{"compound": "cobalt distannide (CoSn2)", "space_group": "C2/m", "method": "r²SCAN", "volume [Å³ per atom]": 19.4, "expt.": "CoSn2 (I4/mcm): volume 18.42 Å³/atom (diffraction)"}
{"compound": "BaZnInGa2 intermetallic", "space_group": "Imm2", "method": "r²SCAN", "volume [Å³ per atom]": 23.8}
{"compound": "ZrNiAl", "space_group": "P-62m", "method": "r²SCAN", "volume [Å³ per atom]": 15.8}
{"compound": "rubidium hypophosphite (RbH2PO2)", "space_group": "Pnma", "method": "r²SCAN", "volume [Å³ per atom]": 15.9, "expt.": "volume 16.05 Å³/atom (298 K, diffraction)"}
{"compound": "strontium calcium bismuth oxide (Sr2Ca4Bi3O2)", "space_group": "I4/mmm", "method": "r2SCAN+rVV10", "volume [Å³ per atom]": 27.1}
{"compound": "Mg2TeSe5", "space_group": "C2/c", "method": "MACE-MPA-0 (machine-learned potential)", "volume [Å³ per atom]": 26.5}
{"compound": "RbCu9Sn4", "space_group": "R-3m", "method": "r2SCAN+rVV10", "volume [Å³ per atom]": 18.2}
{"compound": "CaGdPt2 intermetallic", "space_group": "P4/mmm", "method": "r²SCAN", "volume [Å³ per atom]": 21.5}
{"compound": "chalcopyrite In0.5Ga0.5P", "method": "r²SCAN", "volume [Å³ per atom]": 22.8}
{"compound": "ordered Ga0.5Al0.5Se", "space_group": "I4/mcm", "method": "HSE", "volume [Å³ per atom]": 23.7}
{"compound": "Ag2CdZn3Ga2S8", "space_group": "P1", "system": "+3% uniaxial strain along [010]", "method": "SevenNet-0 (machine-learned potential)", "volume [Å³ per atom]": 22.1}
{"compound": "potassium indium oxide (KInO2)", "space_group": "Pna21", "method": "r²SCAN", "volume [Å³ per atom]": 17.7}
{"compound": "Ga3Al2N3As2", "space_group": "C2", "system": "-3% biaxial strain in the (001) plane", "method": "r²SCAN", "volume [Å³ per atom]": 14.2}
{"compound": "cadmium neptunium oxide (CdNpO4)", "space_group": "Cmmm", "method": "r²SCAN", "volume [Å³ per atom]": 14.0}
{"compound": "CaAlNbIr2 intermetallic", "space_group": "I-4m2", "method": "r2SCAN-L", "volume [Å³ per atom]": 19.4}
{"compound": "Ta3Lu2Ba6TlO18", "space_group": "I4/m", "method": "r²SCAN", "volume [Å³ per atom]": 14.8}
{"compound": "Ti5CrSn2O", "space_group": "Cm", "method": "SevenNet-0 (machine-learned potential)", "remark": "doubtful: it relaxed to a cell whose proportions differ from the given one's by over 8%", "volume [Å³ per atom]": 15.8}
{"compound": "InGaSbAs", "space_group": "Cc", "method": "GGA-PBEsol", "volume [Å³ per atom]": 28.2}
{"compound": "CrMoNi8 intermetallic", "space_group": "P4/m", "method": "GGA-PBEsol", "volume [Å³ per atom]": 10.8}
{"compound": "Mg3HfNi8 intermetallic", "space_group": "R3m", "method": "r²SCAN", "volume [Å³ per atom]": 12.9}
{"compound": "SrAl intermetallic", "space_group": "R-3m", "method": "GGA-PBEsol", "volume [Å³ per atom]": 35.7}
{"compound": "ordered In0.5Al1.5S0.5Te2.5", "space_group": "Cm", "system": "at 4.5 GPa", "method": "rVV10", "volume [Å³ per atom]": 27.4}
{"compound": "Al3AsSe3", "space_group": "Cmc21", "method": "r2SCAN+rVV10", "volume [Å³ per atom]": 24.2}
{"compound": "Zr4AgIn", "space_group": "Cmmm", "method": "r²SCAN", "volume [Å³ per atom]": 21.8}